First-principles data

Calculations on ZrW₂O₈ [#31] with r²SCAN yield a calculated direct gap Eg^dir of 4.10 eV and a calculated electronic band gap Eg with SOC included of 3.90 eV. Experiment gives ZrW2O8 (P213) an optical gap of 4.0 eV (at an unstated temperature). With r²SCAN, we obtain for Ba2CdZnO2Se2 [P3m1] a calculated direct gap Eg^dir of 2.21 eV. With r2SCAN+U, we obtain for Ba4CoRe2O12 [R-3m] a calculated direct gap Eg^dir of 1.86 eV and a calculated electronic band gap Eg with SOC included of 1.78 eV. Calculations on PrSiP₃ [#33] with HSE06 (remark: 4f levels left out) yield a calculated direct gap Eg^dir of 0.95 eV. Calculations on orthorhombic SiSe₂ with r2SCAN-L yield a calculated direct gap Eg^dir of 2.16 eV. Calculations on SrMnGe [P4/nmm] with r2SCAN+rVV10 yield a calculated direct gap Eg^dir of 0.10 eV. Calculations on C₁₂H₁₆N₆O₂₀Zn [#2] with HSE06 yield a calculated direct gap Eg^dir of 2.76 eV and a calculated electronic band gap Eg with SOC included of 2.72 eV. With HSE06, we obtain for zircon-type ScPO₄ a calculated direct gap Eg^dir of 6.99 eV. With HSE06, we obtain for tavorite-type Li₂FeV(PO₄)₂F₂ a calculated direct gap Eg^dir of 2.81 eV. With HSE06, we obtain for Sr7ZrSi6O21 [R-3] a calculated direct gap Eg^dir of 6.21 eV and a calculated electronic band gap Eg with SOC included of 6.21 eV. Calculations on MgMnS₂ [#160] with HSE06 yield a calculated direct gap Eg^dir of 3.66 eV. Calculations on C₁₄H₁₀CuN₂O₈ [#2] with HSE06 yield a calculated direct gap Eg^dir of 3.03 eV.